| formula | space group | functional | remark | atomic volume [Å³/atom] | lab value |
|---|---|---|---|---|---|
| cation-ordered rock-salt Li3NbO4 | - | hybrid DFT (HSE06) | - | 9.2 | volume = 9.30 Å³/atom (295 K, diffraction) |
| ReSTe | P6_3mc | PBE+D3(BJ) | - | 19.7 | ReSTe (F-43m): volume = 21.11 Å³/atom (296 K, diffraction) |
| Ca2ZnF6 | Ccce | DFT (r2SCAN) | - | 12.8 | - |
| full-Heusler LiPd2Ge | - | DFT-PBE | - | 14.1 | - |
| KCdSb | P4/nmm | DFT (LDA) | - | 29.5 | - |
| YbPd | Pm-3m | r2SCAN+rVV10 | - | 20.4 | volume = 20.48 Å³/atom (diffraction) |
| Ba2LuPaO6 | R-3 | DFT (r2SCAN) | - | 16.4 | - |
| ordered Ba0.25Ca0.75Te | R-3m | r2SCAN+rVV10 | - | 34.6 | - |
| WMoCSi | Pmm2 | DFT (r2SCAN) | - | 12.9 | - |
| tetragonal YOCl | P4/nmm | hybrid DFT (HSE06) | - | 16.9 | volume = 16.75 Å³/atom (diffraction) |
| tetragonal PbTiO3 | - | DFT-PBE | doubtful: it relaxed to a cell whose proportions differ from the given one's by over 8% | 14.0 | volume = 12.67 Å³/atom (158 K, diffraction) |
| Li2RuO3 | C2/c | DFT (r2SCAN) | - | 8.8 | - |